Simulation summary

When Fd-3m Mg2GeO4(110) on Fd-3m ZnRh2O4(110) is calculated with r2SCAN+rVV10, the ideal work of separation (W_sep) is 4.41 J m-2 and the shortest nearest-neighbor distance across the interface is 1.77 Å.
We ran vdW-DF3-opt2 on GST124 (R3m, no. 160) (+2% biaxial strain in the (0001) plane) (remark: without LO-TO splitting) and found that its highest phonon wavenumber at q = 0 (without LO–TO splitting) is 171 cm^-1. In the lab, GeSb2Te4 (alloy, R-3m) shows a highest zone-centre phonon of 172.5 cm⁻¹ (film, Raman scattering at 633 nm).
We ran MACE-MPA-0 (machine-learned potential) on YZn2Ga2 (I4/mmm, no. 139) and found that its B0 is 83 GPa.
When Rb2YUTe4 (P2/m, no. 10) is calculated with r2SCAN+rVV10, the E(VB) − E(VB−1) in the spin channel of the valence-band maximum is 0.04 eV.
We ran r2SCANh, of the electrons alone, at long wavelengths on cuspidine-type La4Ga2O9 and found that its birefringence is 0.019 and its refr. index is 1.886.
We ran HSE06+D3(BJ) on ordered Ti2Sn0.5Ge0.5AsTe2 (I-42m, no. 121) (at 4.5 GPa) and found that its calculated bandgap energy is 0.00 eV.
When Ti4O5(101) surface (I4/m, no. 87) (O termination above Ti) is calculated with DFT (r2SCAN), the specific surface energy is 1.52 J m-2.
We ran DFT-PBEsol on a neutral Ge monovacancy in ordered Ge0.5Si0.5O2 (P21/c, no. 14) (36-atom cell, from the pure elements) and found that its ΔEf is 11.19 eV.
We ran DFT (r2SCAN) on barium selenate (I41/a, no. 88) (at 300 K) and found that its frequency below which phonons contribute 50% of κL in 100 nm grains is 51 cm^-1.
We ran DFT (r2SCAN) on zirconium disulfide(100) surface (Fd-3m, no. 227) and found that its r2SCAN molecular adsorption energy of H2 is -0.18 eV.
When rhombohedral B6O(01-12) with a cubic ZnS(100) overlayer is calculated with r2SCAN+rVV10, the ideal work of separation (W_sep) is 2.53 J m-2, the shortest nearest-neighbor distance across the interface is 1.91 Å and the interfacial dipole shift is -1.06 eV.
When LiPaI4 (C2/m) is calculated with r2SCAN+rVV10, the energy above the hull (EAH) is 38 meV atom⁻¹, the atomisation energy per atom is 3.55 eV/atom, the ρ is 5.53 g/cc and the formation energy per atom including spin-orbit coupling is -1.138 eV/atom.
We ran DFT (r2SCAN) on La3PtN (Pnma) and found that its volume-normalized absorption cross section of a small nanosphere in water (400–700 nm) is 24 μm²/μm³ and its volume-normalized absorption cross section of a small nanosphere in water (700–1350 nm) is 7.6 μm²/μm³.
When Y2Ta4Al3C3 (C2/c, no. 15) is calculated with DFT (r2SCAN), the principal EFG component Vzz at the Y site is 4.27 ×10²¹ V/m² and the (Vxx − Vyy)/Vzz at the Y site is 0.61.
When K2AuBr4 (P4/mmm, no. 123) is calculated with OFR2, the DOS near EF (about ±0.4 eV) is 0.315 states/eV per atom.
We ran r2SCAN+rVV10 with HSE06 band edges on C2/m Ga2O3(100) on F-43m TiNiSn(100) and found that its valence band offset Ev(Ga2O3) − Ev(TiNiSn) is -3.36 eV and its conduction band offset Ec(Ga2O3) − Ec(TiNiSn) is 0.21 eV.
We ran DFT (r2SCAN) on V6CoRh5 (Immm, no. 71) and found that its V/N is 13.2 Å^3/atom.
We ran r2SCAN+U on K3PuV2O8 (C2/m, no. 12) and found that its principal EFG component Vzz at the V site is -0.81 ×10²¹ V/m², its (Vxx − Vyy)/Vzz at the V site is 0.40, its unsigned quadrupole coupling constant (QCC) of V is 1.02 MHz and its highest V NQR frequency is 0.215 MHz.
We ran DFT (r2SCAN) on SnAs3 (Pmm2, no. 25) and found that its average Bader volume per Sn atom is 22.3 Å^3 and its average Bader volume per As atom is 23.6 Å^3.
We ran r2SCAN+rVV10 on C2H9ClFeN3O3S (P-1, no. 2) and found that its effective mass of electrons is 28.00 mₑ.
When a substitutional Mg impurity at the In site in indium gallium zinc oxide (Cmcm, no. 63) is calculated with r2SCAN with HSE06 band edges (remark: further charges may be stable), the emission FWHM at room temperature for electron capture in charge state 0 is 0.61 eV.
We ran DFT (r2SCAN) on the (102) surface of CaTaRh2 (P4/mmm) (ending in Rh over CaTa) and found that its average surface stress (fxx + fyy)/2 (positive in tension) is 1.2 N/m.
We ran r2SCAN+rVV10 on half-Heusler CePdBi and found that its Ce root mean square displacement (1D RMSD) at 298 K is 0.079 Å, its Pd root mean square displacement (1D RMSD) at 298 K is 0.101 Å and its Bi root mean square displacement (1D RMSD) at 298 K is 0.080 Å.
When a neutral Ho monovacancy in HoPt2Si2 (P4/nmm, no. 129) (Ho-rich) is calculated with DFT (r2SCAN), the ΔEf is 4.35 eV.